CaAl2Si2H4O10 (Pnma, 76 atoms per cell, 215 K, diffraction) by measurement -> unit-cell volume 673.3 Å³
Tl2O3 (Ia-3, Z = 16, diffraction) by measurement -> unit-cell volume 1170 Å³
HgBa2Ca2Cu3O8 (Hg-1223, P4/mmm, Z = 1) by measurement -> unit-cell volume 233.9 Å³
Bi2TeO5 (Aem2, Z = 8, diffraction) by measurement -> unit-cell volume 1055 Å³
Ho2CoGa8 (tetragonal Ho2CoGa8 type, P4/mmm, 11 atoms per cell, 300 K, powder XRD) by measurement -> unit-cell volume 195.7 Å³
MnAl (τ, tetragonally distorted CsCl type, P4/mmm, 2 atoms per cell) by measurement -> unit-cell volume 27.16 Å³
HfSe4Cl6 (P42/ncm, 44 atoms per cell, diffraction) by measurement -> unit-cell volume 1233 Å³
U2CuP2H24O24 (P4/nnc, 106 atoms per cell, diffraction) by measurement -> unit-cell volume 1027 Å³
CrCuO2 (P63/mmc, 8 atoms per cell, diffraction) by measurement -> unit-cell volume 87.32 Å³
LiTb5Sn3 (P63/mcm, 18 atoms per cell, 293 K, diffraction) by measurement -> unit-cell volume 462.4 Å³
Cd4OF6 (P42/nmc, Z = 2, 293 K, diffraction) by measurement -> unit-cell volume 304 Å³
GaP2I9 (Pbca, 96 atoms per cell, 200 K, diffraction) by measurement -> unit-cell volume 3960 Å³